Simulation summary

GGA-PBE predicts that Li5SbTe (P4/mmm) has an average volume per atom of 20.0 Å3/atom. Experimentally, MgO (phase not stated) has a static permittivity of 9.65 (298 K, at 100 Hz). GGA-PBE predicts that MgO (No. 186) has an εs of 6.0. r²SCAN predicts that Ta2MoCN2 (No. 38) has a wavenumber of the lowest-lying optical phonon at the Brillouin zone centre (negative if imaginary) of 177.3 1/cm, a λep of 0.194 and an electron MFP at room temperature of 17.60 nm. HSE gives AgAuF6 (R-3m) a calculated direct band gap of 2.62 eV. VASP (PBEsol with hybrid band edges) gives Na-doped SnS (10^18.3 cm⁻³) grown at 650 °C with an anion share of 1 (remark: in holes, at the solubility limit) a log10 of the doping limit in cm⁻³ of 20.48. r²SCAN gives W7Os3B2C6 (No. 187) an E_form of -0.18 eV per atom. Experimentally, CrVO4 (Cmcm) has a volume of 11.38 Å³/atom (diffraction). r²SCAN predicts that CrVO4 (No. 65) has an average volume per atom of 9.6 Å3/atom. r2SCAN+rVV10 gives scheelite SrWO4 an electron effective mass of 3.13 m0.